We ran PET-MAD, by thermodynamic integration on L12 HfAl3 [Pm-3m, cubic] and found that its uMLIP-predicted melting point is 1806 K, its melting enthalpy ΔHm from a foundation-model potential is 104.8 kJ/mol and its volume change on melting (universal potential) is 7.8 %. When HfAl3 (I4/mmm) is measured, the melting point is 1863 K (assessed phase diagram).

When Al6 Be2 O11 [P-1, triclinic] is calculated with r2SCAN, quasi-harmonic to first order, at constant pressure, with the electrons' part, if any, the Cp(300 K) from r2SCAN is 294 J/(mol K).

When Ti2CuGa [P4/mmm] is calculated with DFT (r2SCAN), the energy above the convex hull is 28 meV per atom, the E_coh is 4.37 eV per atom, the D(EF) is 0.51 per eV per atom, the unrenormalized Sommerfeld coefficient γ0 is 4.76 mJ/(mol K²) and the theoretical density is 6.37 g/cm^3.

We ran DFT (r2SCAN) on Rh3Zn4 [R-3] and found that its energy above the convex hull is 0.0 meV per atom, its E_coh is 3.62 eV per atom, its D(EF) is 0.37 per eV per atom, its unrenormalized Sommerfeld coefficient γ0 is 6.09 mJ/(mol K²) and its theoretical density is 10.14 g/cm^3.

When Cu1 O10 U3 [P-1, triclinic] is calculated with DFT (r2SCAN), the vibrational entropy at 50 K is 28 J/(mol K), the vibrational entropy at 100 K is 95 J/(mol K), the vibrational entropy at 200 K is 225 J/(mol K), the vibrational entropy at 298 K is 329 J/(mol K), the vibrational entropy at 600 K is 543 J/(mol K) and the vibrational entropy at 1000 K is 714 J/(mol K).

When Ca4 O6 Pt1 [R-3c, rhombohedral] is calculated with DFT (r2SCAN), the heat capacity Cv at 50 K is 29 J/(mol K), the heat capacity Cv at 100 K is 94 J/(mol K), the heat capacity Cv at 200 K is 182 J/(mol K), the heat capacity Cv at 298 K is 222 J/(mol K), the heat capacity Cv at 600 K is 258 J/(mol K) and the heat capacity Cv at 1000 K is 268 J/(mol K).

When Ta1 Ti1 Zn4 [F-43m, cubic] is calculated with DFT (r2SCAN), the energy above the convex hull is 58 meV per atom, the E_coh is 3.26 eV per atom, the D(EF) is 0.50 per eV per atom, the unrenormalized Sommerfeld coefficient γ0 is 7.14 mJ/(mol K²), the theoretical density is 9.28 g/cm^3 and the formation energy with SOC is -0.167 eV per atom.

We ran DFT (r2SCAN) on Fe1 Ir3 [I4/mmm, tetragonal] and found that its energy above the convex hull is 16 meV per atom, its E_coh is 6.61 eV per atom, its D(EF) is 0.62 per eV per atom, its unrenormalized Sommerfeld coefficient γ0 is 5.84 mJ/(mol K²), its theoretical density is 19.05 g/cm^3 and its formation energy with SOC is -0.101 eV per atom. In the lab, Fe1 Ir3 (chengdeite, Pm-3m) shows a density of 19.3 g/cm³ (X-ray density).

When V-phase Sc2AlSi2 is calculated with r2SCAN, harmonic, at constant volume, the Cv (r2SCAN, harmonic, T = 298 K) is 109.0 J/(mol K).

When Cu1 Ga1 Pd1 [P3m1, trigonal] is calculated with DFT (r2SCAN), the energy above the convex hull is 92 meV per atom, the E_coh is 3.96 eV per atom, the D(EF) is 0.33 per eV per atom, the unrenormalized Sommerfeld coefficient γ0 is 2.34 mJ/(mol K²) and the theoretical density is 9.73 g/cm^3.

We ran PBEsol+DMFT on Ge4 Ir1 Ni1 [P4/mmm, tetragonal] and found that its γel is 4.866 mJ/(mol K²).

We ran PBEsol+DMFT on C2 Cr1 Mo2 [C2/m, monoclinic] and found that its γel is 23.140 mJ/(mol K²).

We ran PBEsol+DMFT on Ni2 W1 [Immm, orthorhombic] and found that its γel is 4.869 mJ/(mol K²).

When Cd1 O6 Sr2 U1 [P21/c, monoclinic] is calculated with DFT (r2SCAN), the vibrational entropy at 50 K is 24 J/(mol K), the vibrational entropy at 100 K is 79 J/(mol K), the vibrational entropy at 200 K is 182 J/(mol K), the vibrational entropy at 298 K is 260 J/(mol K), the vibrational entropy at 600 K is 419 J/(mol K) and the vibrational entropy at 1000 K is 543 J/(mol K).

When Al2 Mg1 Se3 Te1 [P1, triclinic] is calculated with r2SCAN+rVV10, the vibrational entropy at 50 K is 32.2 J/(mol K), the vibrational entropy at 100 K is 84.0 J/(mol K), the vibrational entropy at 200 K is 168.7 J/(mol K), the vibrational entropy at 298 K is 229.6 J/(mol K), the vibrational entropy at 600 K is 345.1 J/(mol K) and the vibrational entropy at 1000 K is 433.3 J/(mol K).

When C1 Ga2 Nb4 [Fd-3m, cubic] is calculated with DFT (r2SCAN), the energy above the convex hull is 54 meV per atom, the E_coh is 6.06 eV per atom, the D(EF) is 0.32 per eV per atom, the unrenormalized Sommerfeld coefficient γ0 is 5.18 mJ/(mol K²) and the theoretical density is 8.18 g/cm^3.